Calculated properties

Calculations on BaNp2F11 (Ima2) with r²SCAN+U yield a volume of 20 Å³ per atom.
Experiment gives Ba2YInTe5 (Cmc21) a volume of 35.49 Å³/atom (153 K, diffraction). Calculations on Ba2YInTe5 (Cmc21) with r²SCAN+rVV10 yield a volume of 36 Å³ per atom.
Calculations on MnNiAl (P4/nmm) with PET-OMat-S (machine-learned potential) yield a volume of 12 Å³ per atom.
Calculations on Zr2Ta3NbN2 (P4mm) (biaxial ε_∥ = -1.6%, (001) plane) with PBEsol yield a volume of 15 Å³ per atom.
In the lab, NaLaMgWO6 (C2/m) shows a volume of 12.05 Å³/atom (diffraction). Calculations on NaLaMgWO6 (C2/m) with r2SCAN yield a volume of 12 Å³ per atom.
As measured, unstrained Fe (Im-3m) has a volume of 11.84 Å³/atom (diffraction). Calculations on bcc Fe (uniaxial [111] strain of -2.4%) with PBEsol yield a volume of 11 Å³ per atom.
With r2SCAN, we obtain for Ba6Si2O (P21/c) a volume of 38 Å³ per atom.
Calculations on Ag2BrICl2 (P1) with rVV10 yield a volume of 28 Å³ per atom.
Calculations on C40H20F10O6 (P-1) with r²SCAN+rVV10 yield a volume of 10 Å³ per atom.
With r²SCAN+D4, we obtain for MgCd3STe3 (R3m) a volume of 32 Å³ per atom.
With r2SCAN, we obtain for LaRh2Zn3 (P6/mmm) (+2% uniaxial strain along [1-100]) a volume of 18 Å³ per atom.
Calculations on CaMgAgAuCd (C2221) with PBEsol+D3(BJ) yield a volume of 21 Å³ per atom.
Calculations on La2AsTe (P63/mmc) with HSE12 yield a volume of 32 Å³ per atom.
Experiment gives C6H3ONCl4 (P-1) a volume of 15.22 Å³/atom (100 K, diffraction). Calculations on C6H3ONCl4 (P-1) with r²SCAN+rVV10 yield a volume of 15 Å³ per atom.
Calculations on Ti4GaC2P (P-6m2) with r2SCAN yield a volume of 13 Å³ per atom.
Calculations on a disordered solid solution of ZrGe0.65Si0.35O4 (I41/a) with r2SCAN yield a volume of 10 Å³ per atom.
Calculations on LuWO4Cl (P-1) with r2SCAN yield a volume of 17 Å³ per atom.
With EAM (force field), we obtain for Pt2CuAl (P2/m) (+2% uniaxial strain along [001]) (remark: doubtful: it relaxed to a cell whose proportions differ from the given one's by over 8%) a volume of 14 Å³ per atom.
Calculations on ordered Sn0.2Si0.8 (C2/m) with PET-OMAD-S (machine-learned potential) yield a volume of 22 Å³ per atom.
Calculations on MnPtSe4 (P-1) with rVV10 yield a volume of 22 Å³ per atom.
Calculations on La2Rh2B2CN (P4mm) ((1,1) superlattice) with PBEsol yield a volume of 14 Å³ per atom.
Calculations on Ca5MnPb3 (P63/mcm) with r2SCAN yield a volume of 29 Å³ per atom.
Calculations on Al2NP (Pmc21) (at 12 GPa) with r2SCAN yield a volume of 14 Å³ per atom.
Calculations on InGa2B2Bi5 (R3m) with HSE06 yield a volume of 28 Å³ per atom.